DFT results

EuSb2F12 in C2 by r2SCAN+rVV10 -> Eu spin moment magnitude (with SOC) 6.64 μ_B, total spin magnetic moment with spin-orbit coupling 6.93 μB per formula unit
Ag8InAl2 in P-1 by r2SCAN meta-GGA -> unsigned quadrupole coupling constant (QCC) of Al 3.55 MHz, highest NQR transition frequency for Al 1.05 MHz
CaAuSb in R3m by r2SCAN+rVV10 -> unscreened Drude ħω_p 1.86 eV, lowest of the three principal unscreened plasma energies 1.44 eV, ħω of the lowest plasmon 12.43 eV, solar absorptance αs (opaque) 56 %, light transmittance τv of a 10 nm layer 27 %, spectral width of the hyperbolic regime 0.00 eV
ScPS2Se2 in P1 by DFT (PBEsol) -> electron effective mass 0.82 mₑ
In3Mg2Sr2 in Cmcm by r2SCAN meta-GGA -> ε″ (interband, 3 eV) 9.4, ε″ (interband, 5 eV) 3.8
ReUB3 in P63/mmc, +3.6% biaxial strain in the (0001) plane by DFT (PBEsol) -> min. optical phonon freq. at Γ (imag. as negative) 122.4 1/cm
silica in P61 by r2SCAN meta-GGA -> ε_inf 2.13, lowest zone-center optical phonon frequency 21 1/cm, highest zone-centre vibrational frequency including the LO shift 1294 1/cm; vs expt.: SiO2 (amorphous): electronic permittivity = 2.25
melt-quenched amorphous (In2O3)0.418(SnO2)0.34(GeO2)0.241 by r2SCAN meta-GGA (remark: a learned potential made the glass) -> static dielectric constant ε0 14.771
Y4LaSb5 in Immm by r2SCAN+rVV10 -> E_f -1.42 eV per atom
BiAcOS2 in P4/nmm by r2SCAN meta-GGA -> occupation n_6s per Bi atom 1.9, VBM-referenced center of mass of the occupied Bi 6s partial DOS -10.09 eV, occupation n_6p per Bi atom 2.0, VBM-referenced center of mass of the occupied Bi 6p partial DOS -3.07 eV, occupation n_6d per Ac atom 1.2, VBM-referenced center of mass of the occupied Ac 6d partial DOS -1.99 eV
AuNi in P4/nmm, at 8 GPa by HSEsol -> theoretical bandgap energy 0.00 eV
IGZO in R3m, +0.5% biaxial strain in the (10-10) plane by DFT (PBEsol) -> theoretical bandgap energy 1.17 eV; vs expt.: unstrained InGaZnO4 (R-3m): band gap = 3.27 eV (powder, optical gap)